We ran r2SCAN+rVV10 on Y2SnSe4(20-1) surface (space group C2/m) (outermost layer Se, subsurface Y) and found that its theoretical electronic band gap of the surface is 0.92 eV.

When LaScGe2O7 (space group C2) is calculated with HSE06, the theoretical band gap E_g is 5.77 eV.

When a S_F center in Sn(PF6)F (space group P1) (1a (0.03, 0.95, 0.43), allowed μ_i giving the lowest defect ΔH_f) is calculated with r2SCAN+rVV10 with HSE06 band edges (remark: further charges may be stable), the defect formation energy E^f for a mid-gap Fermi level is 1.48 eV.

When AlSeCl (space group P3m1) is calculated with PET-OMAD-S+D3(BJ) (machine-learned potential), the atomic volume is 24.4 Å³/atom.

We ran r²SCAN on Ca3Y2TaN6 (space group C2/m) and found that its electric field gradient (EFG) V_zz at yttrium nuclei is 4.34 ×10²¹ V/m², its yttrium electric field gradient (EFG) asymmetry parameter is 0.13, its electric field gradient (EFG) V_zz at tantalum nuclei is -2.69 ×10²¹ V/m², its tantalum electric field gradient (EFG) asymmetry parameter is 0.10, its abs(C_Q) for Ta is 206 MHz and its highest ν_NQR(Ta) is 44.2 MHz.

We ran HSE06 + spin-orbit coupling on electrons in La2TeO6 (space group P212121) and found that its maximum S²σ/τ at 300 K is 3.1 ×10¹⁰ W/(m K² s), its maximum S²σ/τ at 600 K is 7.8 ×10¹⁰ W/(m K² s) and its maximum S²σ/τ at 900 K is 12 ×10¹⁰ W/(m K² s).

When Bi2TeSe2 (space group C2/m) is calculated with BEEF-vdW, the alloy formation enthalpy from the R-3m parent compounds Bi2Te3 and Bi2Se3 is -7.000 meV atom⁻¹.

When SrIn2 (space group P63/mmc) is calculated with r2SCAN + spin-orbit coupling (remark: The undoped crystal's own electrons and holes change the coefficient by 10 μV/K or more up to 10²⁰ per cm³ at 300 K, up to 10²⁰ at 600 K and up to 10²⁰ at 900 K, and the second set's often at heavier doping and lower temperature too. Those values, of which some even have their sign reversed, hang on the overlap, and on giving electrons and holes the same relaxation time. r2SCAN can close a real gap. HSE06 gives these bands no gap), the intrinsic a-axis thermopower at 300 K is -27 μV/K, the intrinsic a-axis thermopower at 600 K is -54 μV/K, the intrinsic a-axis thermopower at 900 K is -71 μV/K and the S_c (undoped, 300 K) is 8 μV/K.

When MgBiS2I (space group C2/m) is calculated with GGA-PBEsol, the hole effective mass (harmonic mean over directions) is 0.683 m0, the VRH shear modulus G is 24.88 GPa, the Hill-averaged Young's modulus is 62.47 GPa, the maximum zone-centre vibrational frequency of the computational cell is 306.9 cm^-1, the Voigt-Reuss-Hill Poisson ratio ν_VRH is 0.256 and the aggregate compressional wave velocity V_P is 3.661 km s⁻¹.

When La2Pd2Au3(001) surface (space group C2/m) (20.1-Å-thick slab) is calculated with HSE06, the work function φ is 4.28 eV.

We ran r²SCAN on AgBiOSe (space group P4/nmm) and found that its average longitudinal optical (LO) phonon energy is 26 meV.

We ran r²SCAN on Ba3Ga3N5 (space group C2/c) and found that its modulus of rigidity (G) is 31 GPa and its Young modulus is 83 GPa.

We ran HSE06 on interstitial Pt diffusion in zircon-type HfSiO4 (neutral charge state) and found that its E_mig along [0 0 1] is 0.77 eV.

We ran r²SCAN on Sr3RuO5 (space group P4/mbm) (remark: the magnetic order is undecided) and found that its magnetization M is 0.22 μB/atom.

When TlInMo2O8 (space group Pnma) is calculated with r2SCAN shifted to the HSE06 gap, the absorption threshold for vertical transitions at α = 1 μm⁻¹ is 5.01 eV, the theoretical absorption threshold measured from the band-gap energy is 0.13 eV, the absorption threshold for vertical transitions at α = 10 μm⁻¹ is 5.36 eV, the α_dir(589 nm) is 0.00 per μm and the ideal solar cell efficiency for a 0.5 μm thick absorber with direct absorption only is 0.0 %.

We ran r²SCAN on Sc2Se (space group C2/m) and found that its electric field gradient (EFG) V_zz at selenium nuclei is 8.36 ×10²¹ V/m² and its selenium electric field gradient (EFG) asymmetry parameter is 0.25.

When MnNi6As (space group P4/mmm) is calculated with r²SCAN, the magnetization M is 0.87 μB/atom.

When LiCrS2 (space group P-3m1) (T = 300 K) is calculated with r²SCAN, the frequency at which the normalised accumulated lattice thermal conductivity for 100 nm crystallites reaches 50% is 141 cm^-1 and the frequency at which the normalised accumulated lattice thermal conductivity for 100 nm crystallites reaches 90% is 249 cm^-1.

When Na2PbSe2 (space group P-3m1) is calculated with r2SCANh, the theoretical E_g (direct) is 2.446 eV.

We ran r²SCAN on AgBi(CO3)2 (space group C2/c) and found that its maximum phonon wavenumber is 1625 cm^-1 and its highest zone-center longitudinal optical phonon frequency is 1625 cm^-1.

When interstitial Cd in CdSnF6 (space group R-3) (in the growth that favours it most) is calculated with r2SCAN with HSE06 band edges (remark: further charges may be stable), the defect formation energy at the valence band maximum (q = +2) is -7.86 eV.

We ran r²SCAN on the (001) surface of BaAg2O2 (space group I41/amd) (ending in half a plane of Ag over O) and found that its Ag surface-atom displacement along the outward normal, referenced to the slab center is -1.11 Å.

We ran r2SCAN+U on NiCr2O4 (space group Ima2) and found that its rms vibrational amplitude of O in the a direction at 298 K is 0.071 Å, its √⟨u_b²⟩ of O at 298 K is 0.071 Å and its O c-axis RMS displacement at 298 K is 0.067 Å.

We ran r2SCAN+rVV10 on norbergite-type Al3BO6 and found that its crystallographic density D_x is 3.79 g cm⁻³, its decomposition energy (negative if stable) is 5 meV atom⁻¹ and its energy of cohesion is 6.65 eV atom⁻¹.

We ran GGA-PBEsol on CdGeAs2 (space group C2) and found that its theoretical band gap E_g is 0.00 eV. Experimentally, CdGeAs2 (I-42d) has a band gap of 0.53 eV.

We ran r2SCAN+D3(BJ) on a neutral N_i center in Ba4In2O (space group P21/m) (supercell size: 28 atoms) and found that its D(E) averaged from about 0.4 eV below to about 0.4 eV above E_F is 0.642 states/eV per atom.

We ran r2SCAN+rVV10 with HSE06 band edges on Co on In's site in CdIn4As4S (space group R3m) (site 3a at 0 0 0.2, in the growth that favours it most) and found that its defect formation energy E^f for a mid-gap Fermi level is 1.43 eV.

When MgZr3O (space group Cmcm) is calculated with r²SCAN, the electric field gradient (EFG) V_zz at magnesium nuclei is 2.05 ×10²¹ V/m², the magnesium electric field gradient (EFG) asymmetry parameter is 0.23, the abs(C_Q) for Mg is 9.86 MHz, the highest ν_NQR(Mg) is 2.93 MHz, the electric field gradient (EFG) V_zz at oxygen nuclei is 1.20 ×10²¹ V/m² and the oxygen electric field gradient (EFG) asymmetry parameter is 0.48.

When Rb2K2OsO4 (space group C2/m) is calculated with r²SCAN, the average osmium spin moment with its induced spin polarisation included is 2 μB.

When a Re_Ir center in face-centered cubic Ir (Re doping level: 1.85%) is calculated with HSE06, the D(E) averaged from about 0.4 eV below to about 0.4 eV above E_F is 0.648 states/eV per atom.

We ran r2SCAN+U shifted to the HSE06 gap on YTiSi2O7 (space group C2) and found that its refractive index in the long-wavelength limit is 1.77, its clamped-ion dielectric permittivity ε(∞) is 3.13, its n(589 nm) is 1.79, its zero-frequency electronic birefringence Δn(0) is 0.054, its refractive-index anisotropy at 589 nm is 0.057 and its Abbe number is 46.

When a H_F center in SrPO3F (space group P21/c) (substituted fraction x = 1/4) is calculated with HSE06, the theoretical width of the largest electronic gap close to E_F is 7.454 eV and the theoretical occupied-unoccupied gap is 7.454 eV.